DFT results

Formula	Space group	Case	Functional	Remark	Result	expt.
Mg15 N24 P8 Re1	P1	-	DFT (PBEsol)	-	largest atomic spin magnetic moment 1.361 Bohr magnetons	-
film of Zr$_5$Ge$_3$ (0001) (P6$_3$/mcm) on As$_2$Te$_3$ (001) (C2/m)	-	-	r2SCAN+rVV10 with HSE06 band edges	this method failed a lab check: a barrier's change between two metals on one substrate	electron Schottky barrier 0.23 eV; hole Schottky barrier 0.43 eV	-
Ag1 Au1 In4	P4/mmm	-	HSE06 hybrid DFT	-	average volume per atom 24.1 Å^3/atom	-
Co1 Ni1 O12 V4	P1	-	r2SCAN+U	-	average electron effective mass 7.90 m0	-
Cu1 O3 Pd2	Cccm	temperature: 300	r2SCAN+rVV10	-	r2SCAN BTE 4ph share of heat-carrying phonon scattering at T = 300 K 10.2 %; Λ at κ$_{cum}$/κ$_L$ = 0.5 (r2SCAN phonon BTE, 300 K) 185.8 nm	-
In1 Nb3 O9	P2$_1$	-	r2SCAN meta-GGA	signs depend on the cell's orientation	electrooptic constant r$_{22}$ 13.5 pm/V; electrooptic constant r$_{43}$ -6.75 pm/V; electrooptic constant r$_{12}$ 4.67 pm/V; electrooptic constant r$_{32}$ 2.85 pm/V; electrooptic constant r$_{61}$ -1.56 pm/V; electrooptic constant r$_{63}$ -1.46 pm/V	-
Ir6Sn2B	Fm-3m	-	r2SCAN meta-GGA	-	Fermi-level DOS including spin-orbit effects 0.37 per eV per atom	-
C5 Zr6	C2/m	-	r2SCAN, from the optical spectrum	-	Drude plasma frequency 3.53 eV	-
Ir1 O6 Y1 Zr1	P$\bar{3}$1c	-	r2SCAN meta-GGA	-	convex hull distance ΔE$_{hull}$ 103 meV/atom; cohesive energy per atom 6.34 eV per atom; volumetric mass density 6.62 g/cm^3; E$_{form}$ (SOC) -2.578 eV per atom	-
MgI$_2$ (0001) (P$\bar{3}$m1) grown on BaMoO$_4$ (101) (I4$_1$/a), lattice match 2	-	-	r2SCAN+rVV10	-	work of interfacial separation 0.227 J/m²; smallest cross-interface atomic separation 3.36 Å; dipole potential step across the interface 0.229 eV	-
B1 Be1 Sc1	P6$_3$/mmc	-	r2SCAN+rVV10	-	E$_{form}$ -0.41 eV per atom	-
MoSe2 on WTeS	-	-	r2SCAN+rVV10 with HSE06 band edges	-	electron barrier from the bottom layer into the top layer 0.537 eV	-
Ga1 Ni4 Si1	Pmc2$_1$	-	r2SCAN meta-GGA	-	bulk modulus B$_0$ 202 GPa	-
Tl2AgBrCl2	Cmcm	-	r2SCAN+rVV10	-	convex hull distance ΔE$_{hull}$ 98 meV/atom; cohesive energy per atom 2.86 eV per atom; volumetric mass density 5.88 g/cm^3; E$_{form}$ (SOC) -0.806 eV per atom	-
Bi2 Co2 Nb1 Sc1	Pmn2$_1$	at 600 K	r2SCAN meta-GGA	-	percentage ratio of third-order to harmonic forces under classical thermal sampling 19; percent 4-phonon contribution to τ⁻¹ of heat-carrying phonons 8; percentage of κ$_{lat}$ carried by phonon coherences 4	-
Ta6C5	C2/m	-	r2SCAN meta-GGA	-	⟨V$_{Bader}$⟩(Ta) 12.4 Å^3; ⟨V$_{Bader}$⟩(C) 11.4 Å^3	-
Co3 Pt5	P4/mmm	-	r2SCAN meta-GGA	-	Co-3d N(E$_F$) per eV per Co atom 0.97; Pt-5d N(E$_F$) per eV per Pt atom 0.37	-
Mo4 Na2 O13	P$\bar{1}$	-	r2SCAN meta-GGA	-	computed energy gap 2.40 eV	-
B2 Co1 Cr2	P4/mbm	-	r2SCAN meta-GGA	-	Cr-3d N(E$_F$) per eV per Cr atom 0.84; Co-3d N(E$_F$) per eV per Co atom 0.43; B-2p N(E$_F$) per eV per B atom 0.089	-
Hg3 Pb2 S4 Se1	R3m	-	TM	doubtful: it includes the strain energy of another functional's geometry	E$_{form}$ -0.18 eV per atom	-
δ′-LiAl3	Pm-3m	-	r2SCAN meta-GGA	-	real part ε$_1$ of the complex permittivity for 633 nm light -22; imaginary part of the dielectric function at 633 nm 36	-
Ca5VO6	C2/m	at 300 K	r2SCAN+U	-	a-axis lattice thermal conductivity of a single 100 nm grain 10 W/(m·K); lattice contribution to the thermal conductivity along b within one grain of size 100 nm 9.0 W/(m·K); intragranular κ$_{lat}$ along the c axis (grain size 100 nm) 10 W/(m·K)	-
Cu1 Fe1 O3	R$\bar{3}$	-	HSE06 hybrid DFT	-	largest sphere-integrated Fe moment magnitude 3.91 Bohr magnetons; largest sphere-integrated Cu moment magnitude 1.04 Bohr magnetons	-
ordered In$_{0.75}$Al$_{0.25}$Sb	I$\bar{4}$2m	-	r2SCAN+rVV10	-	⟨V$_{Bader}$⟩(In) 27.3 Å^3; ⟨V$_{Bader}$⟩(Al) 10.5 Å^3; ⟨V$_{Bader}$⟩(Sb) 43.2 Å^3	-
K2Mn(SeO3)2	R-3m	at 300 K	r2SCAN+U	-	lattice heat conductivity 1.4 W/(m·K); monoisotopic lattice thermal conductivity 1.4 W/(m·K); lattice thermal conductivity at a grain size of 100 nm 1.3 W/(m·K); phonon thermal diffusivity 0.65 mm²/s; isochoric heat capacity per unit volume 2.17 MJ/(m³ K); anharmonic linewidth/frequency (heat-capacity-weighted, %) 6.5	-
Ga1 La3 O1 S5	Pnma	-	HSE06 hybrid DFT	-	computed energy gap 2.01 eV	band gap = 2.3 eV (diffuse reflectance)
Ba2 O6 Pu1 Ta1	C2/m	-	HSE06 hybrid DFT	-	computed energy gap 2.56 eV	-
amorphous hafnium tantalum titanium oxide (Ta/(Hf+Ta+Ti) = 0.3, Ti/(Hf+Ta+Ti) = 0.17)	-	-	r2SCAN+rVV10	a learned potential made the glass	gravimetric density 8.185 g/cm^3; elastic modulus 126.234 GPa; average number of nearest neighbors per cation 6.151; average nearest-neighbor bond length 2.050 Å; formation energy per atom (E$_{form}$) -3.427 eV per atom	-
wurtzite-stannite Cu2ZnGeS4	Pmn21	Pm on Cu's site	HSE06 hybrid DFT	further charges may be stable; 4f levels left out	trap level E$_t$ − E$_v$ (+2/0) 1.00 eV; trap depth E$_c$ − E$_t$ (+2/0) 0.77 eV	-
CsNa3I4	Cmmm	-	r2SCAN+rVV10	-	shortest Na–I distance 3.15 Å; shortest Cs–I distance 3.62 Å	-
Co1 Hf3 Ni2	P4/mmm	-	r2SCAN meta-GGA	-	ε″ (interband, 0.5 eV) 79; ε″ (interband, 0.75 eV) 51; ε″ (interband, 1 eV) 27; ε″ (interband, 1.25 eV) 13; ε″ (interband, 1.5 eV) 10; ε″ (interband, 2 eV) 13	-
BiGa2BO6	C2/c	-	r2SCAN meta-GGA	-	convex hull distance ΔE$_{hull}$ 83 meV/atom; cohesive energy per atom 5.07 eV per atom; volumetric mass density 6.26 g/cm^3; E$_{form}$ (SOC) -1.901 eV per atom	-